Within first-order quasi-harmonic phonons in HSE06 (with r2SCAN's k-mesh correction), CuAu-ordered Ga2AsP (#115) is found to have a Reuss bulk modulus at 300 K by HSE06 of 77.6 GPa, a mean linear thermal expansion at 300 K by HSE06 of 5.5 10⁻⁶/K, a mean Grüneisen parameter at 300 K by HSE06 of 0.75, a heat capacity at constant pressure at 300 K by HSE06 of 90.4 J/(mol K), a thermal pressure coefficient at 300 K by HSE06 of 1.29 MPa/K and a volume at 300 K with vibrations by HSE06 of 21.76 Å³ per atom. In the lab, GaP0.5As0.5 (alloy, F-43m) shows a linear thermal expansion coefficient of 5.91 10⁻⁶/K (lattice constant measurements).
Within DFT-r2SCAN, Mn3Ga4 (C2/m) is found to have an energy above hull of 65 meV/atom, a cohesive energy of 3.15 eV/atom, a states at Fermi level of 0.41 per eV per atom, an unenhanced Sommerfeld coefficient of 6.86 mJ/(mol K²) and a density of 6.78 g/cm³.
Within DFT-r2SCAN, amorphous Cu63N16Ti14Ni7 (remark: a learned potential made the glass; the alloy has partly unmixed; some cells are partly ordered) is found to have a states at Fermi level of 0.36 per eV per atom and a bare Sommerfeld coefficient of 1.03 ×10⁻⁴ k_B/K per atom.
Within DFT-r2SCAN, tetragonal MgRhGa (#107) is found to have an energy above hull of 67 meV/atom, a cohesive energy of 3.87 eV/atom, a states at Fermi level of 0.41 per eV per atom, an unenhanced Sommerfeld coefficient of 2.91 mJ/(mol K²) and a density of 7.13 g/cm³.
Heusler Co2VGa was studied in DFT-r2SCAN, where its isochoric heat capacity (50 K) equals 12.8 J/(mol K), its isochoric heat capacity (100 K) equals 48.8 J/(mol K), its isochoric heat capacity (200 K) equals 81.6 J/(mol K), its isochoric heat capacity (298 K) equals 90.8 J/(mol K), its isochoric heat capacity (600 K) equals 97.6 J/(mol K) and its isochoric heat capacity (1000 K) equals 98.8 J/(mol K).
tetragonal Sr2TiNbO6 (#123) was studied in r2SCAN+U, where its energy above hull equals 5 meV/atom, its states at Fermi level equals 0.21 per eV per atom, its unenhanced Sommerfeld coefficient equals 4.9 mJ/(mol K²) and its density equals 5.43 g/cm³.
Within r2SCAN+rVV10, monoclinic PdSe2O5 (#15) is found to have a vibrational entropy (50 K) of 17.6 J/(mol K), a vibrational entropy (100 K) of 51.2 J/(mol K), a vibrational entropy (200 K) of 116.0 J/(mol K), a vibrational entropy (298 K) of 170.4 J/(mol K), a vibrational entropy (600 K) of 288.8 J/(mol K) and a vibrational entropy (1000 K) of 385.6 J/(mol K).
NaNi(SO4)2 (C2/m) was studied in r2SCAN+U, where its energy above hull equals 57 meV/atom, its states at Fermi level equals 0.22 per eV per atom, its unenhanced Sommerfeld coefficient equals 6.4 mJ/(mol K²) and its density equals 3.17 g/cm³.
Within DFT-r2SCAN, orthorhombic La12SnSi5 (#71) is found to have an energy above hull of 21 meV/atom, a cohesive energy of 4.71 eV/atom, a states at Fermi level of 0.71 per eV per atom, an unenhanced Sommerfeld coefficient of 30.1 mJ/(mol K²), a density of 5.80 g/cm³ and a formation energy with spin-orbit coupling of -0.611 eV/atom.
Within r2SCAN+U, cubic Ca6MnO8 (#225) is found to have a vibrational entropy (50 K) of 8 J/(mol K), a vibrational entropy (100 K) of 46 J/(mol K), a vibrational entropy (200 K) of 165 J/(mol K), a vibrational entropy (298 K) of 274 J/(mol K), a vibrational entropy (600 K) of 507 J/(mol K) and a vibrational entropy (1000 K) of 692 J/(mol K).
trigonal Pa2O2Se (#164) was studied in DFT-r2SCAN, where its energy above hull equals 0.0 meV/atom, its cohesive energy equals 7.04 eV/atom, its states at Fermi level equals 0.71 per eV per atom, its unenhanced Sommerfeld coefficient equals 8.35 mJ/(mol K²), its density equals 10.63 g/cm³ and its formation energy with spin-orbit coupling equals -2.865 eV/atom.
orthorhombic RbAgSe4 (#19) was studied in r2SCAN+rVV10, where its vibrational entropy (50 K) equals 57.6 J/(mol K), its vibrational entropy (100 K) equals 125.4 J/(mol K), its vibrational entropy (200 K) equals 215.4 J/(mol K), its vibrational entropy (298 K) equals 272.4 J/(mol K), its vibrational entropy (600 K) equals 375.6 J/(mol K) and its vibrational entropy (1000 K) equals 451.2 J/(mol K).
orthorhombic BaGe2 (barium digermanide) (#62) was studied in DFT-r2SCAN, where its vibrational entropy (50 K) equals 24.3 J/(mol K), its vibrational entropy (100 K) equals 57.9 J/(mol K), its vibrational entropy (200 K) equals 102.6 J/(mol K), its vibrational entropy (298 K) equals 130.8 J/(mol K), its vibrational entropy (600 K) equals 182.1 J/(mol K) and its vibrational entropy (1000 K) equals 220.2 J/(mol K).
trigonal Rb2W3O9(TeO3) (#159) was studied in DFT-r2SCAN, where its vibrational entropy (50 K) equals 63 J/(mol K), its vibrational entropy (100 K) equals 153 J/(mol K), its vibrational entropy (200 K) equals 313 J/(mol K), its vibrational entropy (298 K) equals 439 J/(mol K), its vibrational entropy (600 K) equals 706 J/(mol K) and its vibrational entropy (1000 K) equals 923 J/(mol K).
tetragonal Y6C2Bi3 (#139) was studied in r2SCAN+rVV10, where its energy above hull equals 21 meV/atom, its cohesive energy equals 5.28 eV/atom, its states at Fermi level equals 0.32 per eV per atom, its unenhanced Sommerfeld coefficient equals 8.2 mJ/(mol K²), its density equals 6.83 g/cm³ and its formation energy with spin-orbit coupling equals -0.795 eV/atom.
Within DFT-r2SCAN, hexagonal SrCaNi4Ge2 (#187) is found to have an energy above hull of 4 meV/atom, a cohesive energy of 4.21 eV/atom, a states at Fermi level of 0.55 per eV per atom, an unenhanced Sommerfeld coefficient of 10.48 mJ/(mol K²) and a density of 5.78 g/cm³.
Within PBEsol+DMFT, Ta3NbRu3Co (Amm2) is found to have an electronic heat capacity coefficient γ of 20.920 mJ/(mol K²).
Within DFT-r2SCAN, monoclinic Sr3IrSn3 (#12) is found to have an energy above hull of 23 meV/atom, a cohesive energy of 3.87 eV/atom, a states at Fermi level of 0.53 per eV per atom, an unenhanced Sommerfeld coefficient of 8.68 mJ/(mol K²), a density of 6.36 g/cm³ and a formation energy with spin-orbit coupling of -0.685 eV/atom.
trigonal Ni7Au2 (#162) was studied in PBEsol+DMFT, where its electronic heat capacity coefficient γ equals 198.18 mJ/(mol K²).
monoclinic Ba8MgIn2 (#12) was studied in DFT-r2SCAN, where its energy above hull equals 9 meV/atom, its cohesive energy equals 2.33 eV/atom, its states at Fermi level equals 0.72 per eV per atom, its unenhanced Sommerfeld coefficient equals 18.6 mJ/(mol K²) and its density equals 4.20 g/cm³.
LaRh3B2 (P6/mmm) was studied in DFT-r2SCAN, where its superconducting gap equals 0.97 meV, its gap spread equals 74 %, its London penetration depth equals 52 nm, its coherence length equals 63 nm, its Sommerfeld coefficient with phonon enhancement equals 13 mJ/(K² mol of formula units) and its states of both spins at Fermi level equals 0.49 per eV per atom. In experiments on it, the Sommerfeld coefficient is 11.82 mJ/(mol K²) (from the heat capacity, on a polycrystal).
monoclinic Ca2CuP2 (#12) was studied in DFT-r2SCAN, where its energy above hull equals 75 meV/atom, its cohesive energy equals 4.00 eV/atom, its states at Fermi level equals 0.07 per eV per atom, its unenhanced Sommerfeld coefficient equals 0.85 mJ/(mol K²) and its density equals 3.39 g/cm³.
Cu-substituted AgIn2 (3 of 8 Ag sites) was studied in DFT-r2SCAN, where its volume change on forming from the elements equals -5.45 %, its heat of formation equals -0.0337 eV/atom and its energy above competing phases equals 0.00038 eV/atom.
tetragonal Ba2Sr4Sb3F2 (#139) was studied in r2SCAN+rVV10, where its energy above hull equals 47 meV/atom, its cohesive energy equals 4.06 eV/atom, its states at Fermi level equals 0.58 per eV per atom, its unenhanced Sommerfeld coefficient equals 15.1 mJ/(mol K²), its density equals 4.89 g/cm³ and its formation energy with spin-orbit coupling equals -2.022 eV/atom.
Within r2SCAN+rVV10, Sr2MnAs2 (Ibam) is found to have a vibrational entropy (50 K) of 24.0 J/(mol K), a vibrational entropy (100 K) of 73.0 J/(mol K), a vibrational entropy (200 K) of 145.5 J/(mol K), a vibrational entropy (298 K) of 192.5 J/(mol K), a vibrational entropy (600 K) of 278.0 J/(mol K) and a vibrational entropy (1000 K) of 341.0 J/(mol K).
Within PBEsol+DMFT, a (11-20) slab of ZrTa2WC4 (around 8 angstroms thick, outermost tantalum swapped out for vanadium) is found to have an electronic heat capacity coefficient γ of 7.784 mJ/(mol K²).
CeTh5S6 (C2/m) was studied in DFT-r2SCAN, where its energy above hull equals 3 meV/atom, its cohesive energy equals 6.37 eV/atom, its states at Fermi level equals 0.63 per eV per atom, its unenhanced Sommerfeld coefficient equals 17.9 mJ/(mol K²), its density equals 8.78 g/cm³ and its formation energy with spin-orbit coupling equals -2.077 eV/atom.
monoclinic LaPmPdSe3 (#11) was studied in r2SCAN+rVV10, where its energy above hull equals 46 meV/atom, its states at Fermi level equals 0.02 per eV per atom, its unenhanced Sommerfeld coefficient equals 0.30 mJ/(mol K²) and its density equals 6.89 g/cm³.
NaNbO2F2 (P21/c) was studied in DFT-r2SCAN, where its vibrational entropy (50 K) equals 10.8 J/(mol K), its vibrational entropy (100 K) equals 37.2 J/(mol K), its vibrational entropy (200 K) equals 93.0 J/(mol K), its vibrational entropy (298 K) equals 137.4 J/(mol K), its vibrational entropy (600 K) equals 229.8 J/(mol K) and its vibrational entropy (1000 K) equals 303.0 J/(mol K).
hexagonal NiVP2 (#194) was studied in PBEsol+DMFT, where its electronic heat capacity coefficient γ equals 6.220 mJ/(mol K²).
tetragonal Ag12ZnSn3 (#123) was studied in DFT-r2SCAN, where its energy above hull equals 42 meV/atom, its cohesive energy equals 2.82 eV/atom, its states at Fermi level equals 0.30 per eV per atom, its unenhanced Sommerfeld coefficient equals 11.4 mJ/(mol K²), its density equals 9.75 g/cm³ and its formation energy with spin-orbit coupling equals 0.037 eV/atom.
Within PBEsol+DMFT, Ta2V2Si4AsP3 (I4mm) is found to have an electronic heat capacity coefficient γ of 8.69 mJ/(mol K²).